cubic perovskite BaSnO3 | revPBE+D3 | shear modulus (isotropic average) 92.6 GPa | effective isotropic Young modulus Y 227 GPa | orientation-averaged Poisson's ratio 0.225 | elastic modulus C11 262 GPa | elastic modulus C12 75.2 GPa | elastic modulus C13 75.2 GPa [measured: shear modulus = 99.9 GPa (polycrystal, 95% dense, ultrasonic pulse-echo), Young's modulus = 244 GPa (cubic, ceramic), Poisson's ratio = 0.221 (polycrystal, 95% dense, ultrasonic pulse-echo)]
sodalite-type Ca4Al6WO16 (I-43m, No. 217) | HSE06+D3 (remark: D3 may have made this false) | theoretical smallest valence-to-conduction band separation at the same k-point 5.68 eV
orthorhombic F (Fmmm, No. 69) | r2SCAN+D3(BJ) (remark: doubtful: two programs disagree under rVV10) | average volume per atom 14.6 Å^3/atom
As (0001)–ZrSe3 monolayer interface | r2SCAN+rVV10 with HSE06 band edges (remark: this method failed a lab check: a barrier's change between two contacts, against spectra) | n-SBH 0.414 eV | p-SBH 0.81 eV
beta-MnB, +0.75% biaxial strain in the (010) plane | PBEsol | theoretical E_gap 0.00 eV [measured: unstrained MnB (Pnma): band gap = 0 eV (a metal, no gap)]
amorphous Bi64La21Nb15 oxide | r2SCAN+rVV10 (remark: a learned potential made the glass) | mass density 7.270 g/cc | E 50.784 GPa | average cation coordination 5.557 | average bond length d_avg 2.291 angstrom | energy of formation -2.114 eV/atom
tetragonal Sr8Sb4OF2 (I4/mmm, No. 139), p-type carriers | r2SCAN with spin–orbit coupling | thermoelectric power (TEP) at 300 K with doping of 1e+18 per cubic centimetre 424 μV K⁻¹ | thermoelectric power (TEP) at 300 K with doping of 1e+19 per cubic centimetre 228 μV K⁻¹ | thermoelectric power (TEP) at 300 K with doping of 1e+20 per cubic centimetre 80 μV K⁻¹ | thermoelectric power (TEP) at 300 K with doping of 1e+21 per cubic centimetre 36 μV K⁻¹
P-31m PbSb2O6(11-20) on Fm-3m CaF2(110) | r2SCAN+rVV10 | work of separation W_sep 0.796 J/m2 | closest atomic contact across the interface 2.01 angstrom | interface dipole Δ 1.59 eV
ZrTi3C2S2 (P3m1) | r2SCAN | principal EFG component V_zz at the Zr site 0.38 ×10²¹ V/m² | Zr quadrupolar asymmetry parameter η_Q 0.00 | magnitude of e²qQ/h at the Zr site 1.64 MHz | highest NQR transition frequency for Zr 0.491 MHz
tetragonal SrMgAg5 (I-4m2, No. 119) | r2SCAN-L | mean density of states in a window of roughly ±0.2 eV centred on E_F 0.383 states/eV per atom
rhombohedral Pb5S2Se2Te (R3m, No. 160) | AM05 (remark: doubtful) | electron effective mass 0.13 m_e
tetragonal Ta2Ir2InSb (I-42d, No. 122) | r2SCAN | vibrational frequency with the highest IR intensity 191 1/cm | integrated intensity of the strongest infrared absorption band 613 km/mol | total IR intensity 1905 km/mol | highest LO frequency of the IR-active modes 228 1/cm
Hf2NbMoC4 (R3m), (11-20) surface, 8.0 Å film | MS0 | mean density of states in a window of roughly ±0.2 eV centred on E_F 0.324 states/eV per atom
melt-quenched amorphous Si0.56C0.36H0.08 (2.192 g/cc) | r2SCAN (remark: a learned potential made the glass) | total dielectric constant (electronic + ionic) 12.307
orthorhombic C2H8N2O3 (Pna21, No. 33) | r2SCAN+rVV10 | energy above the ground-state hull 397 meV per atom | cohesive energy per atom 3.84 eV/atom | ρ 1.41 g/cc
monoclinic Sr2ZnCd3Sn2Si2 (C2, No. 5) | r2SCAN | mean density of states in a window of roughly ±0.2 eV centred on E_F 0.220 states/eV per atom
La2IrAl3 (P63/mmc) | r2SCAN | net magnetic moment μ 0.04 Bohr magnetons per atom
tetragonal CrPd9Au2 (P4/mmm, No. 123) | PBEsol+DMFT | largest lasting magnetic moment of any d shell in the paramagnetic regime 4.264 Bohr magnetons | maximum equal-time d-shell moment 4.363 Bohr magnetons
Ba8Au3Zn (R-3m) | r2SCAN+rVV10 | logarithmic volume derivative of the magnetic moment -2.48 | inverse volume compressibility 11.2 GPa
orthorhombic Y2RhSi3 (Fmmm, No. 69) | r2SCAN | Y 4d projected DOS at the Fermi level (states/eV per Y atom) 0.31 | Rh 4d projected DOS at the Fermi level (states/eV per Rh atom) 0.18 | Si 3p projected DOS at the Fermi level (states/eV per Si atom) 0.12
triclinic LiAlSi2O6·H2O (P1, No. 1) | HSE06 | electronic contribution to the dielectric constant 2.26 | RI 1.50 | optical birefringence 0.016 | sub-bandgap reflectance 0.040 | electronic dipole polarizability 10.4 Å³ per formula unit [measured: LiAlSi2O6(H2O) (bikitaite): refractive index = 1.51 (at 589 nm, least principal value)]
tetragonal CrPt5 (P4/mmm, No. 123) | PBEsol+DMFT | largest lasting magnetic moment of any d shell in the paramagnetic regime 1.144 Bohr magnetons | maximum equal-time d-shell moment 2.376 Bohr magnetons | effective mass enhancement 1.389
calcite-type FeBO3 | r2SCAN+U, with HSE06's ε∞ (remark: the highest of several in any direction) | ω_LO(q → 0) 1358 1/cm
BaSr2Al5 (P63/mmc) | r2SCAN | E_form -0.31 eV/atom
monoclinic Y5ScSe6 (C2/m, No. 12) | r2SCAN | Re ε_r at 633 nm wavelength -5.1 | ε″(633 nm) 2.5
monoclinic Sr2V3O9 (P21/c, No. 14) | HSE06 | electronic contribution to the dielectric constant 3.86 | RI 1.96 | optical birefringence 0.042 | sub-bandgap reflectance 0.106 | electronic dipole polarizability 21.6 Å³ per formula unit
monoclinic Cs3BAs2 (C2/c, No. 15) | r2SCAN+rVV10 | occupied As 4p band center relative to the valence band maximum -1.31 eV
GaN (111)A (F-43m) with a MoS2 (0001) (R3m) overlayer | r2SCAN+rVV10 | work of separation W_sep 0.530 J/m2 | closest atomic contact across the interface 1.61 angstrom | interface dipole Δ 0.150 eV
orthorhombic V5Ru6Pt (Immm, No. 71) | r2SCAN | g(E_F) 0.76 per eV per atom
monoclinic ordered AlP0.625Sb0.375 (Pm, No. 6), +0.75% biaxial strain in the (010) plane | B1WC | theoretical E_gap 1.18 eV
orthorhombic Ti2NbAl5 (Pmmm, No. 47) | PBEsol | bulk resistivity at room temperature 15.3 μΩ cm
hexagonal Y6CrSb2 (P-62m, No. 189) | r2SCAN+rVV10 | Fermi-level DOS including spin-orbit effects 0.51 per eV per atom